First-principles data

According to r2SCAN meta-GGA, LaRb3F7 in Cm has a heat of formation of -3.17 eV per atom.

At the r²SCAN+rVV10 level, BaBAsS4 in Pnma (600 K) shows a size of cubic forces relative to harmonic forces in per cent for classical thermal motion of 25, a percentage contribution of four-phonon processes to the scattering of heat-carrying phonons of 24 and a wave-like tunneling share of κ_L in percent of 21.

At the r2SCAN meta-GGA level, NiNb4B in P4/mcc shows a real part of the relative permittivity at 633 nm of -2.6 and an imaginary dielectric function ε_2(633 nm) of 28.

At the r²SCAN0 level, Nd2Te3 in Pnma shows a lattice constant a of 12.306 angstrom, a unit-cell parameter b of 4.426 angstrom and a cell parameter along the c axis of 12.061 angstrom. In the lab, it shows a = 12.186, b = 4.387, c = 11.869 Å (153 K, diffraction, on the paper's own axes).

According to MACE-MPA-0+D3(BJ) (machine-learned potential), TaZrScO6 in P42nm has a volume of 12.4 Å³/atom.

According to r²SCAN with HSE06 band edges, N on S's site in CaY2S4 in Pnma (site 4c at 0.47 0.25 0.12, in the growth that favours it most) has an E_form (E_F at midgap) of 1.65 eV.

At the r2SCAN meta-GGA level, TiB4 in P63/mmc shows a rigidity modulus of 175 GPa and a Young's modulus E of 417 GPa.

According to r2SCAN meta-GGA, SnPt6Ba2Sb in C2/m has a real part of the relative permittivity at 633 nm of -0.62 and an imaginary dielectric function ε_2(633 nm) of 20.

According to HSE06 hybrid DFT, Au5LaS4 in P-1 has an optical dielectric constant of 7.94, a refractive index n of 2.82, a birefringence magnitude of 0.199, a sub-bandgap reflectance of 0.227 and an electronic polarizability volume of 39.2 Å³ per formula unit.

According to r²SCAN+rVV10, SrB2H6 in R3m has an ab-plane hole mass of 6.0 m_e and a m_h* (∥ c) of 0.92 m_e.

At the r2SCAN meta-GGA level, La3Pt2Ga3 in P-62m (remark: elastically unstable) shows a single-crystal elastic constant C11 of 58.5 GPa, a single-crystal elastic constant C12 of 118 GPa, a single-crystal elastic constant C13 of 71.8 GPa, a single-crystal elastic constant C33 of 106 GPa and a single-crystal elastic constant C44 of 42.8 GPa.

According to vdW-DF3-opt1, Y2ZnAl in Fm-3m has a volume of 22.4 Å³/atom.